{"formula": "Zr5C4O", "sg": "R-3m", "xc": "r2SCAN, harmonic, at constant volume", "harmonic heat capacity at 298 K by r2SCAN [J/(mol K)]": 195}
{"formula": "Hf2ZrGe2", "sg": "P4/mbm", "xc": "r2SCAN, harmonic, at constant volume", "harmonic heat capacity at 298 K by r2SCAN [J/(mol K)]": 118.5}
{"formula": "1T-RhTe2", "xc": "r2SCAN+rVV10, harmonic, at constant volume", "harmonic heat capacity at 298 K by r2SCAN [J/(mol K)]": 72.3}
{"formula": "Tb3Sb2Te", "sg": "C2/c", "xc": "r2SCAN+rVV10, harmonic, at constant volume", "harmonic heat capacity at 298 K by r2SCAN [J/(mol K)]": 145.8}
{"formula": "Hf2ZnN", "sg": "Cmcm", "xc": "r2SCAN, harmonic, at constant volume", "harmonic heat capacity at 298 K by r2SCAN [J/(mol K)]": 87.2}
{"formula": "YCo", "sg": "R-3m", "xc": "r2SCAN+rVV10, harmonic, at constant volume", "harmonic heat capacity at 298 K by r2SCAN [J/(mol K)]": 47.2}
{"formula": "KNa3WO5", "sg": "C2/m", "xc": "r2SCAN, harmonic, at constant volume", "harmonic heat capacity at 298 K by r2SCAN [J/(mol K)]": 201}
{"formula": "Sc2TiN3", "sg": "C2/m", "case": "element: Ti", "xc": "r2SCAN, harmonic, at constant volume", "harmonic heat capacity at 298 K by r2SCAN [J/(mol K)]": 110.4}
{"formula": "tetragonal BaMoO4", "xc": "r2SCAN, harmonic, at constant volume", "harmonic heat capacity at 298 K by r2SCAN [J/(mol K)]": 115.8, "experimental value": "heat capacity 118.4 J/(mol K) (298.15 K, low-temperature calorimetry)"}
{"formula": "MgZnTe2", "sg": "Pmn21", "xc": "r2SCAN+rVV10, harmonic, at constant volume", "harmonic heat capacity at 298 K by r2SCAN [J/(mol K)]": 94.8}
{"formula": "RbZr2N3", "sg": "P-3m1", "xc": "r2SCAN, harmonic, at constant volume", "harmonic heat capacity at 298 K by r2SCAN [J/(mol K)]": 119.4}
{"formula": "zinc-blende BP", "sg": "F-43m", "xc": "r2SCAN, harmonic, at constant volume", "harmonic heat capacity at 298 K by r2SCAN [J/(mol K)]": 28.8, "experimental value": "heat capacity 29.6 J/(mol K) (300 K)"}
{"formula": "KAuO", "sg": "I4/mmm", "xc": "r2SCAN, harmonic, at constant volume", "harmonic heat capacity at 298 K by r2SCAN [J/(mol K)]": 66.0}
{"formula": "ordered HgTe0.25Se0.5S0.25", "sg": "I-42m", "xc": "r2SCAN, harmonic, at constant volume", "harmonic heat capacity at 298 K by r2SCAN [J/(mol K)]": 48.4}
{"formula": "AgZn2InTe4", "sg": "I-42m", "xc": "r2SCAN, harmonic, at constant volume", "harmonic heat capacity at 298 K by r2SCAN [J/(mol K)]": 193.6}
{"formula": "Hf4N5", "sg": "I4/m", "xc": "r2SCAN, harmonic, at constant volume", "harmonic heat capacity at 298 K by r2SCAN [J/(mol K)]": 173.7}